{"formula": "NbTa2W3", "sg": "C2/m, monoclinic", "case": "Hf_Ta (site 2 of 3), 1 of 12 replaced", "xc": "r2SCAN", "unit-cell edge length a [Å]": 4.569, "unit-cell parameter b [Å]": 13.71, "c lattice constant [Å]": 6.461, "mean dopant–neighbour distance over the 8 closest atoms [Å]": 2.831, "volume change per atom [%]": 0.468}
{"formula": "Ba3Sc2Cu2O5S2", "sg": "I4/mmm", "case": "-1.5% uniaxial strain along [001]", "observed": "unstrained Ba3Sc2Cu2O5S2 (I4/mmm): a = 4.146 Å (powder XRD)", "xc": "r2SCAN", "unit-cell edge length a [Å]": 4.152, "c lattice constant [Å]": 26.84, "crystal density [g/cm^3]": 5.548, "average nearest-neighbor distance ⟨d_NN⟩ [Å]": 2.308, "minimum distance from Sc to its nearest neighbors [Å]": 1.975, "distance from scandium to the furthest atom in its first coordination sphere [Å]": 2.093}
{"formula": "O2Pb", "sg": "Pnma, orthorhombic", "case": "Zr_Pb, 1 of 8 replaced", "xc": "r2SCAN", "unit-cell edge length a [Å]": 7.975, "unit-cell parameter b [Å]": 3.530, "c lattice constant [Å]": 5.622, "mean dopant–neighbour distance over the 7 closest atoms [Å]": 2.183, "volume change per atom [%]": -1.061}
{"formula": "A15 Mo3Si", "sg": "Pm-3n, cubic", "observed": "a = 4.89 Å", "xc": "r2SCAN0", "unit-cell edge length a [Å]": 4.844}
{"formula": "ScBrI2", "sg": "Cm", "xc": "r2SCAN+D3(BJ)", "unit-cell edge length a [Å]": 13.96, "unit-cell parameter b [Å]": 4.406, "c lattice constant [Å]": 6.159, "crystal density [g/cm^3]": 3.674, "average nearest-neighbor distance ⟨d_NN⟩ [Å]": 2.576, "mean Br NN distance [Å]": 2.419}
{"formula": "ordered SnS1.5Te0.5", "sg": "P3m1, trigonal", "case": "Bi_Te, 1 of 4 replaced", "xc": "r2SCAN+D3(BJ)", "unit-cell edge length a [Å]": 3.746, "c lattice constant [Å]": 12.73, "mean dopant–neighbour distance over the 3 closest atoms [Å]": 2.919, "volume change per atom [%]": 2.015}
{"formula": "AuInTi", "sg": "F-43m, cubic", "xc": "r2SCAN", "unit-cell edge length a [Å]": 6.294, "crystal density [g/cm^3]": 9.579, "average nearest-neighbor distance ⟨d_NN⟩ [Å]": 2.726, "minimum distance from Ti to its nearest neighbors [Å]": 2.726, "distance from titanium to the furthest atom in its first coordination sphere [Å]": 2.726}
{"formula": "Se10SnTi4", "sg": "P-3m1, trigonal", "xc": "r2SCAN+D3(BJ)", "unit-cell edge length a [Å]": 3.608, "c lattice constant [Å]": 30.37, "crystal density [g/cm^3]": 5.336, "average nearest-neighbor distance ⟨d_NN⟩ [Å]": 2.581}